TiPt2Se5Te [Cm], on the lattice of ZrPt2Se5Te by HSE06+D3(BJ) => calculated lowest direct band-gap energy E_dir 0.501 eV
Cu2HfS3 [C2/m] by HISS+SOC => calculated lowest direct band-gap energy E_dir 2.134 eV
Sr₂NaSbO [P4/mmm, No. 123] by DFT (LDA) => calculated lowest direct band-gap energy E_dir 0.356 eV
cubic NaTaO3 [Pm-3m] by PBEsol0 => calculated lowest direct band-gap energy E_dir 5.137 eV; vs experiment: NaTaO3 (perovskite, Pnma): band gap 4.0 eV (approximate)
Au₂LaRbBr₆ [R3, No. 146], on the lattice of RbLaIn2Br6 by HSEsol => calculated lowest direct band-gap energy E_dir 2.975 eV
orthorhombic indium tungstate by DD-RSH-CAM => calculated lowest direct band-gap energy E_dir 8.663 eV
BaTi₂O₅ (barium dititanate) [Pnma, No. 62], -0.8% uniaxial strain along [010] by SOGGA11 => calculated lowest direct band-gap energy E_dir 3.185 eV
BaSnF6 [R-3m], -1% uniaxial strain along [11-20] by DD-RSH-CAM+SOC => calculated lowest direct band-gap energy E_dir 11.87 eV
Ga₂SeTe₂ [Cc, No. 9], -1% biaxial strain in the (010) plane by sX-LDA => calculated lowest direct band-gap energy E_dir 1.628 eV; vs experiment: unstrained Ga2SeTe2 (defect zincblende, vacancies without long-range order, F-43m): band gap 1.27 eV (optical transmission and reflectance)
PtZr₂S₂Se₄ [P3m1, No. 156] by rev-vdW-DF2 (remark: doubtful: the gap is so narrow that the bands may be crossed or inverted) => calculated lowest direct band-gap energy E_dir 0.710 eV
PN2F5 [P1] by DD-r2SCANH => calculated lowest direct band-gap energy E_dir 15.28 eV
SnSi13 [R3m] by GFN1-xTB (tight binding) (remark: doubtful: the gap is so narrow that the bands may be crossed or inverted) => calculated lowest direct band-gap energy E_dir 0.725 eV
SrTa2S5O [Cm], +2% uniaxial strain along [001], other dimensions held by r2SCAN50 => calculated lowest direct band-gap energy E_dir 4.476 eV
Al4PAs2Sb [R3m], +2% uniaxial strain along [0001] by DFT-HSE06 => calculated lowest direct band-gap energy E_dir 1.297 eV
HgAt₂ [I4̄2d, No. 122] by optB86b-vdW => calculated lowest direct band-gap energy E_dir 0.916 eV
CaScCuTe3 [P21/m], on the lattice of SrScCuTe3 by HISS+SOC => calculated lowest direct band-gap energy E_dir 1.130 eV
RuB (ruthenium monoboride) [I4₁md, No. 109], (110)-oriented surface, 4.0 Å film by DFT-HSE06 => calculated lowest direct band-gap energy E_dir 0.242 eV
Be2HgZn2Se5 [R3m] by DFT-HSE06 => calculated lowest direct band-gap energy E_dir 1.548 eV
GaIn₂Se₂S [P3m1, No. 156], at 0.5 GPa by HSE06+D3 => calculated lowest direct band-gap energy E_dir 1.419 eV, hole eff. mass (directional harmonic avg.) 0.329 m0
hexagonal diamond Si [P63/mmc], +3% biaxial strain in the (10-10) plane, other dimensions held by GW (G₀W₀@r2SCAN) => calculated lowest direct band-gap energy E_dir 1.626 eV; vs experiment: unstrained Si (phase not stated): smallest direct gap 3.4 eV (4.2 K, at Γ point)
Ag₂GeSiTe₄ [Fmm2, No. 42] by DFT-HSE06 => calculated lowest direct band-gap energy E_dir 0.656 eV
Sn₂ZrS₆ [P3̄1c, No. 163] by r2SCAN+D3(BJ) => calculated lowest direct band-gap energy E_dir 1.150 eV
AlGaB₂N₄ [R3m, No. 160], at 9 GPa by HSE12 => calculated lowest direct band-gap energy E_dir 5.651 eV
CaF2 [Fm-3m] by optB88-vdW => calculated lowest direct band-gap energy E_dir 7.554 eV; vs experiment: smallest direct gap 12.1 eV (far-UV reflectance)